Simulation summary

Compound & Space group & Case & experiment & Method & Result \\
\hline
ScLuP2O8 & I-4m2 & - & - & DFT (PBEsol) & entropy (298.15 K) 185.0 J/(mol K); mean long-wavelength refractive index 1.905; birefringence Δn (ne − no) 0.128 \\
TaLiH4 & I41/amd & element: H & - & PET-MAD, harmonic, on a structure that the potential relaxed and DFT didn't & ω_upper/ω_lower of the lowest phonon gap (MLIP, 1 if none) 1.62; zero-point vibrational energy (ZPVE) from a machine-learning interatomic potential 175.6 meV atom⁻¹; harmonic lattice entropy at 298 K from ML force field phonons 54.0 J/(mol K); centroid of the H partial VDOS from a machine-learned force field (MLFF) 1290 cm⁻¹; MLIP-predicted mean force constant ⟨k⟩ of H atoms 104 N/m; rms displacement of H along one axis at 0 K from a machine-learned potential 0.1186 angstrom \\
Al3W2 & I4/mmm & - & - & PET-OMAD-S (machine-learned potential) & wavenumber of the lowest-lying optical phonon at the Brillouin zone centre (negative if imaginary) 110.6 cm⁻¹; mean coefficient of linear thermal expansion at T = 300 K 7.716 ppm/°C; Grüneisen constant γ at 300 K 1.501; heat capacity at constant pressure (300 K) 113.05 J/(mol K); entropy (298.15 K) 136.40 J/(mol K) \\
Pb7Rh3 & Im-3m & - & - & a learned potential, quasi-harmonic to first order, at constant pressure, on a structure that the potential relaxed and DFT didn't & heat capacity at constant pressure at 300 K by a learned potential 252 J/(mol K) \\
Pb3Zr5B & P63/mcm & - & - & PET-MAD, by thermodynamic integration & uMLIP-predicted melting point 2145 K; latent heat of fusion (universal MLIP) 376.2 kJ/mol; volume change on fusion calculated with a universal interatomic potential 10.8 % \\
In4NiYb & Cmcm & element: Ni & - & a learned potential, harmonic, on a structure that the potential relaxed and DFT didn't & ω_upper/ω_lower of the lowest phonon gap (MLIP, 1 if none) 1.08; zero-point vibrational energy (ZPVE) from a machine-learning interatomic potential 20.5 meV atom⁻¹; harmonic lattice entropy at 298 K from ML force field phonons 262.2 J/(mol K); centroid of the Ni partial VDOS from a machine-learned force field (MLFF) 168 cm⁻¹; rms displacement of Ni along one axis at 298 K from a machine-learned potential 0.093 angstrom \\
scheelite WSrO4 & - & - & linear thermal expansion coefficient 13.21 10⁻⁶/K (along c, 303 K, quoted from Deshpande and Suryanarayana), heat capacity 31.413 cal/(mol K) (298 K), standard entropy 138 J/(mol K) (tetragonal, 298 K) & DFT (PBEsol) & mean coefficient of linear thermal expansion at T = 300 K 11.74 ppm/°C; Grüneisen constant γ at 300 K 1.136; heat capacity at constant pressure (300 K) 116.58 J/(mol K); entropy (298.15 K) 141.78 J/(mol K) \\
antifluorite Mg2Ge & Fm-3m & at p = 3 GPa & Mg2Ge (Fm-3m) at ambient pressure: linear thermal expansion coefficient 15 10⁻⁶/K (300 K, quoted from Chung et al.), Grüneisen parameter 1.46 (polycrystal, 295 K, macroscopic value from thermal expansion and calorimetry), heat capacity 16.62 cal/(mol K) (298 K), standard entropy 86.7 J/(mol K) (298 K) & PET-OMAD-S (machine-learned potential) & wavenumber of the lowest-lying optical phonon at the Brillouin zone centre (negative if imaginary) 230.8 cm⁻¹; mean coefficient of linear thermal expansion at T = 300 K 14.50 ppm/°C; Grüneisen constant γ at 300 K 1.398; heat capacity at constant pressure (300 K) 69.99 J/(mol K); entropy (298.15 K) 86.13 J/(mol K) \\
B2AsN & P-4m2 & - & - & DFT-LDA & mean coefficient of linear thermal expansion at T = 300 K 4.707 ppm/°C; Grüneisen constant γ at 300 K 1.164; heat capacity at constant pressure (300 K) 59.00 J/(mol K); entropy (298.15 K) 42.40 J/(mol K) \\
PtCs2C2 & P-3m1 & - & - & DFT (PBEsol) & wavenumber of the lowest-lying optical phonon at the Brillouin zone centre (negative if imaginary) 26.61 cm⁻¹; mean coefficient of linear thermal expansion at T = 300 K 20.79 ppm/°C; α⊥c(300 K) 34.67 ppm/°C; αc at 300 K -6.979 ppm/°C; Grüneisen constant γ at 300 K 1.364; heat capacity at constant pressure (300 K) 106.75 J/(mol K) \\
CaSrIBr3 & P21 & - & - & a learned potential, harmonic, at constant volume, on a structure that the potential relaxed and DFT didn't & harmonic heat capacity at 298 K by a learned potential 145.8 J/(mol K) \\
CdZnS2 & P3m1 & - & - & PET-OMAD-S (machine-learned potential) & entropy (298.15 K) 133.12 J/(mol K) \\